Calculated properties

BLYP run on CsCl-type IrAl finished: mean Fermi velocity = 3.977 10⁵ m/s
r²SCAN run on LiMgMn2Ni4 (space group No. 123) finished: volume = 12.1 Å³/atom
r²SCAN run on InHI2 (space group Immm) finished: formation energy = -0.33 eV/atom
PBEsol run on Ti2NbCN2 (space group No. 107) finished: lowest optical phonon at the zone centre (negative if imaginary) = 185.6 cm⁻¹
r²SCAN run on Mn2Ni2AsP (space group No. 115) finished: density = 6.56 g/cm³, energy above competing phases = 84 meV/atom, cohesive energy = 4.11 eV/atom, states at Fermi level = 0.27 per eV per atom
LDA run on TaS2, ultrathin sheet, 2L, θ = 180°, S atop S finished: density of states within about 0.2 eV of the Fermi level = 0.490 states/eV per atom
PBE run on AlInP2 (space group P-4m2) finished: bulk modulus = 71 GPa
PBE+D3(BJ) run on MoWSe3Te (space group P3m1), Bi substituting for Se (site 4 of 6), 1 in 18 finished: substitution energy = 2.26 eV
the Bethe-Salpeter equation (on r2SCAN's bands) run on arsenolite (As4O6) (space group No. 227), gap: G0W0 finished: binding energy of the lowest singlet exciton by the Bethe-Salpeter equation = 1.412 eV, height of the first bright exciton above the lowest singlet = 185 meV, separation of the lowest singlet from the first that isn't dark = 185 meV, total oscillator strength of the first bright exciton = 2.34 per nm³, best-polarised oscillator strength of the first bright exciton = 2.3 per nm³, height of the lowest singlet exciton above the lowest triplet = 543.6 meV
r²SCAN run on Nb6GaTe (space group No. 200) finished: density = 8.81 g/cm³, energy above competing phases = 9 meV/atom, cohesive energy = 5.72 eV/atom, states at Fermi level = 1.11 per eV per atom
r²SCAN run on LaReC2 (space group No. 63) finished: density = 9.18 g/cm³, cohesive energy = 6.91 eV/atom, states at Fermi level = 0.54 per eV per atom
r2SCAN+rVV10 run on Si(OH)F3 (space group No. 20) finished: calculated least direct gap = 7.55 eV
phonons alone in PBEsol, at 300 K run on AcRhC (space group No. 131) finished: mean free path of electrons at 300 K = 9.7 nm
PBEsol run on Li2AuSn (space group No. 216) finished: density = 8.208 g/cm³, mean distance to the nearest neighbour = 2.787 Å, lattice constant a = 6.437 Å, mean distance from the Au site to its 8 nearest neighbours = 2.787 Å; vs lab value: a = 6.438 Å (diffraction)
HSE06 run on PdF3 (space group No. 148) finished: volume = 13.5 Å³/atom; vs lab value: PdF3 (R-3c): volume 12.78 Å³/atom (diffraction)
PET-OMat-S (machine-learned potential) run on TiCo (space group Pm-3m), +1.5% biaxial strain in the (001) plane, other dimensions held (remark: without LO-TO splitting) finished: highest zone-center phonon frequency = 205 cm-1
PBE run on ordered Sn0.0625Ge0.5625Si0.375 (space group No. 156), biaxially strained by -1.2% in the (0001) plane finished: energy relative to the unstrained cell = 3.182 meV/atom, mean in-plane stress, positive in tension = -1.833 GPa
r2SCAN+rVV10 run on Li5AuBi2 (space group R-3m) finished: formation energy = -0.48 eV/atom
r²SCAN run on LiMg2PS (space group No. 160) finished: density = 1.94 g/cm³
r2SCAN+U run on Li2V(PO4)F2 (space group No. 2) (remark: the magnetic order is undecided) finished: largest atomic moment = 1.56 μB, magnetisation = 0.24 T, lead of parallel spins over the best other order = 0.0 meV per magnetic atom
r²SCAN run on TaPt3 (space group No. 11) finished: net magnetic moment = 0.00 μB/atom
r²SCAN run on NaCl (space group No. 194) finished: net magnetic moment = 0.00 μB/atom
HSE06 run on CuZn2GaTe4 (space group P-42m) finished: net magnetic moment = 0.00 μB/atom
PBEsol run on cubic ScN finished: volume = 11.1 Å³/atom; vs lab value: volume 11.39 Å³/atom (diffraction)
LDA run on HfMoN2 (11-20) (space group No. 187), slab thickness = 3.6 Å finished: density of states within about 0.2 eV of the Fermi level = 0.680 states/eV per atom
PBE run on Zr2Ta3Os2Ir3 (space group No. 71) finished: bulk modulus = 223 GPa
r2SCAN+U run on CrSi2O5 (space group No. 12) finished: net magnetic moment = 0.00 μB/atom
PBEsol run on ZrTaC2 (space group No. 166) finished: logarithmic mean energy of the phonons that couple = 32.8 meV, London penetration depth without defects = 40 nm, coherence length without defects = 273 nm, spread of the superconducting gap over the Fermi surface = 27 %, product of λ and the phonons' mean square energy = 1199 meV²
an independent-particle absorption spectrum (r2SCAN, shifted to HSE06's gap) run on NaMg4AlP4 (space group C2/m), gap: HSE06, wavelength: 589, thickness: 500 finished: calculated height of the onset of absorption above the band gap = 1.05 eV, refractive index at 589 nm = 2.94, birefringence at 589 nm = 0.121
r²SCAN run on YAH (YAlO3) finished: formation energy = -3.52 eV/atom; vs lab value: YAlO3 (perovskite, Pnma): formation enthalpy -1813.4 kJ/mol (298 K)
r2SCAN+U+rVV10 run on VOF (space group No. 31) finished: net magnetic moment = 0.67 μB/atom
PBEsol run on Ti5Se8 (space group No. 164) finished: density = 5.59 g/cm³, states at Fermi level = 0.67 per eV per atom